Calculated properties

With r²SCAN, we obtain for the (112) surface of LaPd2Ga2 in P4/nmm (ending in PdGa over La2Pd2Ga2) a surface energy of 1.08 J/m². With r2SCAN, harmonic, we obtain for ErCu4Ge2 in P42/mnm, no. 136 a top of the phonon spectrum by r2SCAN of 260 cm⁻¹, a lowest phonon among the waves that double the cell (negative if imaginary) by r2SCAN of 52 cm⁻¹, a ratio of the lowest phonon gap's upper edge to its lower (1 if there is no gap) by r2SCAN of 1.03, a root-mean-square displacement of Ge along one axis at 0 K by r2SCAN of 0.0401 Å, a mean frequency of Ge's vibrations by r2SCAN of 177 cm⁻¹ and a mean force constant of Ge by r2SCAN of 152 N/m. Calculations on Zr on Sc's site in Cs2LiScCl6 in R-3m (site 3b at 0 0 0.5) with r2SCAN+rVV10 with HSE06 band edges (remark: further charges may be stable) yield a unpaired electrons (charge +1) of 0.00 and a unpaired electrons (charge 0) of 1. With r2SCAN+U, we obtain for the (100) face of Mn5O8 in C2/m, no. 12 (Mn termination above 4 O) a moment within spheres of topmost atoms (Mn) of 3.81 μB. Calculations on TiWMoCr in F-43m, no. 216 with r²SCAN yield a mean Bader basin volume (Ti) of 9.8 Å³, a mean Bader basin volume (W) of 19.4 Å³, a mean Bader basin volume (Mo) of 17.6 Å³ and a mean Bader basin volume (Cr) of 12.9 Å³. With r2SCAN+rVV10, we obtain for Fr2HgCl2F2 in I4/mmm, no. 139 a field gradient Vzz (F) of 7.91 ×10²¹ V/m² and a field gradient's asymmetry (F) of 0.13. With r2SCAN+U, we obtain for a disordered solid solution of Ta2V0.5Ni0.5O6 in P42/mnm, no. 136 a formation energy of -2.91 eV per atom. With r2SCAN with HSE06 band edges, we obtain for Al6Ge5 in R-3c, no. 167 a p type limit above valence band of -0.30 eV and a n type limit below conduction band of 0.09 eV. Calculations on Mo2Al3 in I4/mmm, no. 139 with PET-OMAD-S (machine-learned potential) yield a volume of 15.2 Å³ per atom. Calculations on an Al-on-Y antisite (AlY) in Sr2YAlTe5 in Cmc21, no. 36 (in the growth that favours it most) with r2SCAN+rVV10 with HSE06 band edges yield a formation energy with Fermi level at valence band top (charge +2) of 1.02 eV, a formation energy with Fermi level at valence band top (charge +1) of 0.79 eV, a formation energy with Fermi level at valence band top (charge 0) of 0.81 eV, a formation energy with Fermi level at valence band top (charge -1) of 2.39 eV and a formation energy with Fermi level at valence band top (charge -2) of 4.34 eV. With r²SCAN, we obtain for NiIr3Zn4 in I4/mmm, no. 139 a states at Fermi level with spin-orbit coupling of 0.51 per eV per atom and a cohesive energy with spin-orbit coupling of 3.90 eV/atom. Calculations on Lu2MoO6 in I41/acd, no. 142 with r²SCAN yield a nearest neighbours (Mo–O) of 1.79 Å and a nearest neighbours (Lu–O) of 2.17 Å. With r²SCAN, we obtain for Hf4CNS2 in P-3m1 (remark: metallic, and in good metals electrons carry most of the heat) a bulk over shear modulus of 1.66, a longitudinal sound speed of 5.41 km/s, a transverse sound speed of 3.12 km/s, a mean sound speed of 3.47 km/s, a Debye temperature of 422 K and a minimum lattice thermal conductivity of 1.1 W/(m K). With r²SCAN, we obtain for ScMg2Ag in I4/mmm a volume of 20.6 Å³ per atom. Calculations on Mo4SiB in P4/mcc with r²SCAN yield a reflectance (450 nm) of 54 %, a reflectance (550 nm) of 58 %, a reflectance (633 nm) of 59 % and a reflectance (650 nm) of 60 %. With r²SCAN, we obtain for Ti2VZnN in P4/mmm, no. 123 a wavelength (dip in reflectance) of 400 nm and a reflectance (dip in reflectance) of 46 %. With HSE, we obtain for KZnGaBr4 in P21/m a calculated least direct gap of 4.53 eV and a calculated band gap with spin-orbit coupling of 4.31 eV. With r²SCAN, we obtain for TiNiAu in I4mm a states at the Fermi level of 0.41 per eV per atom. Calculations on Sr3Mg2Cu2As4 in P-3m1, no. 164 with vdW-DF3-opt1 yield an electron effective mass of 0.64 electron masses. Calculations on Na2MnF6 in P-31m, no. 162 (no spin) with PBEsol+U (remark: doubtful: it includes the strain energy of another functional's geometry) yield an energy relative to the ferromagnetic start of 3413 meV per Mn atom. With r2SCAN+rVV10, we obtain for amorphous Ge47Se21S32 (remark: a learned potential made the glass; this method failed its lab check; its conductivities tend to be low) a Allen-Feldman thermal conductivity (600 K) of 0.218 W/(m K). With r2SCAN+rVV10 shifted to the HSE06 gap, we obtain for CsLiAc2S4 in Cmcm, no. 63 a refractive index at long wavelengths of 2.12, an electronic permittivity of 4.51, a refractive index at 589 nm of 2.21, a birefringence at long wavelengths of 0.031, a birefringence at 589 nm of 0.039 and a Abbe number of 17. With r2SCAN, averaged at 300 K, over all directions, we obtain for YAs15O24 in Pm a mean hole mass of 19.48 mₑ. With r²SCAN, we obtain for CaNbO3 in Pnma, no. 62 an elastic constant (C44) of 64.5 GPa, an elastic constant (C55) of 111 GPa and an elastic constant (C66) of 76.1 GPa. With r²SCAN, we obtain for TiFeRhAl in F-43m, no. 216 a mean on site force constant (Ti) of 214 N/m, a mean on site force constant (Fe) of 189 N/m, a mean on site force constant (Rh) of 245 N/m and a mean on site force constant (Al) of 172 N/m. Calculations on BeAs2 in C2/c with HSE06 + SOC yield a undoped conductivity over relaxation time (best conducting, 600 K) of 0.00097 ×10¹⁸ per Ω m s, a undoped conductivity over relaxation time (best conducting, 900 K) of 0.038 ×10¹⁸ per Ω m s, a undoped conductivity over relaxation time (second, 600 K) of 0.00074 ×10¹⁸ per Ω m s, a undoped conductivity over relaxation time (second, 900 K) of 0.030 ×10¹⁸ per Ω m s, a undoped conductivity over relaxation time (third, 600 K) of 0.00069 ×10¹⁸ per Ω m s and a undoped conductivity over relaxation time (third, 900 K) of 0.027 ×10¹⁸ per Ω m s. Calculations on CdZn3Se4 in I-42m, no. 121 with GGA-PBEsol yield a density of 5.459 g/cm³, a mean distance to the nearest neighbour of 2.466 Å, a lattice constant a of 5.754 Å, a lattice constant c of 11.47 Å and a mean distance from the Se site to its 4 nearest neighbours of 2.491 Å. With r²SCAN, we obtain for ScWMo in Imma, no. 74 a field gradient Vzz (Mo) of -5.30 ×10²¹ V/m², a field gradient's asymmetry (Mo) of 0.23, a quadrupole coupling size (Mo) of 2.82 MHz and a highest NQR line (Mo) of 0.837 MHz. Calculations on Lu(OH)2Br in Pnma, no. 62 with r2SCAN+rVV10 yield an electron mass within layers of 1.1 m_e, an electron density of states mass of 1.1 m_e, an effective density of conduction states at 300 K of 2.8e+19 per cm³, a distance to the next conduction band of 0.16 eV, a hole mass of 2.2 m_e and a hole mass within layers of 1.6 m_e. With r2SCAN+U+rVV10, we obtain for MnMoTeO6 in P21212 a mean on site force constant (Mn) of 132 N/m, a mean on site force constant (Mo) of 888 N/m, a mean on site force constant (Te) of 399 N/m and a mean on site force constant (O) of 233 N/m. Calculations on interstitial Zn in vysotskite (PdS) in P42/m with a hydrogen-like model (on r2SCAN's band mass) (remark: a hydrogen-like estimate) yield a defect's donor level, below the conduction-band bottom of 0.02 eV and a defect's deepest level, from the nearer band edge of 0.07 eV. In the lab, MnAlGe (P4/nmm) shows a net moment of 0.567 μB/atom (extrapolated to 0 K, by magnetisation measurements, on a single crystal). With r²SCAN, we obtain for manganese aluminum germanide in Amm2, no. 38 a magnetic moment of 0.00 μB per atom.